DFT results

formula & space group & case & lab value & method & remark & volume per atom [A^3/atom] \\
\hline
Na2MnSnS4 & I-4 & +2% biaxial strain in the (001) plane & - & r²SCAN & - & 25 \\
HfGe$_2$O$_6$ & No. 15 & - & - & r²SCAN & - & 14 \\
CoNiGeSi$_3$ & No. 160 & +0.8% uniaxial deformation along [0001] & - & r²SCAN & - & 13 \\
intermetallic Mo$_2$IrCo & No. 123 & - & - & r²SCAN & - & 14 \\
Ni2GaAl & P4/mmm & - & - & r²SCAN & - & 12 \\
Y16ZrRu15O48 & P-1 & - & - & r²SCAN & - & 12 \\
bismuth oxysulphide (Bi$_2$O$_2$S) & No. 69 & - & - & HSE06 & - & 17 \\
Hf2ReAl & Fm-3m & - & - & r²SCAN & - & 18 \\
SrLa$_2$Te$_2$F$_4$ & No. 139 & +2% uniaxial deformation along [001] & - & HSE06 & - & 21 \\
intermetallic CaCo$_2$ & No. 227 & - & - & r²SCAN & - & 16 \\
Cs23Ba3GdNi4F48 & P1 & - & - & r2SCAN+U & - & 23 \\
intermetallic Lu$_2$Mn$_3$Fe & No. 166 & - & - & HSE06 & doubtful & 21 \\
ordered In$_{0.125}$Ga$_{0.875}$As & No. 216 & - & - & r2SCAN+rVV10 & - & 23 \\
YPd5Al4 & P4/mmm & - & - & GGA-PBEsol & - & 15 \\
intermetallic Ir$_2$AgZn$_5$ & No. 139 & -0.5% uniaxial deformation along [100] & - & GGA-PBEsol & - & 14 \\
aluminum phosphide (Al$_2$P) & No. 164 & - & - & r2SCAN+rVV10 & - & 17 \\
CoSn & C2/m & - & - & r²SCAN & - & 16 \\
ordered Si$_{0.5}$Sn$_{0.5}$ & No. 186 & - & - & PET-OMat-S (machine-learned potential) & - & 28 \\
C6H12O2 & P-1 & - & volume 8.85 Å³/atom (150 K, diffraction) & r2SCAN+rVV10 & - & 8 \\
ZrNb3Al2C2 & P3m1 & - & - & r2SCAN+rVV10 & - & 15 \\
ordered BeTe$_{0.5}$S$_{0.5}$ & No. 10 & - & - & rVV10 & - & 20 \\
intermetallic Ca$_2$CuIn & No. 69 & - & - & r²SCAN & - & 26 \\
intermetallic Ca$_3$Ni$_8$Ag & No. 160 & - & - & r²SCAN & - & 14 \\
C5H3N3O5 & Pna21 & - & volume 10.66 Å³/atom (298 K, diffraction) & r2SCAN+rVV10 & - & 10 \\
tantalum titanium germanide (Ta$_2$TiGe) & No. 63 & - & - & GGA-PBEsol & - & 16 \\
tantalum zirconium titanium silicide (Ta$_4$Zr$_3$TiSi$_4$) & No. 12 & - & - & PET-OMat-S (machine-learned potential) & - & 17 \\
intermetallic TiNbRh$_6$Pb$_4$ & No. 65 & - & - & GGA-PBEsol & - & 17 \\
Cs$_3$H$_2$F & No. 63 & - & - & SevenNet-0 (machine-learned potential) & - & 32 \\
chromium rhodium bromide (CrRhBr$_6$) & No. 5 & - & - & r2SCAN+U+rVV10 & - & 26 \\
intermetallic TiPt$_2$Zn$_2$ & No. 65 & - & - & r²SCAN & - & 15 \\
Pb3HgSeTe3 & Amm2 & - & - & r²SCAN & - & 34 \\
sodium iodide (NaI) & No. 225 & - & volume 33.90 Å³/atom (diffraction) & vdW-DF-cx & - & 34 \\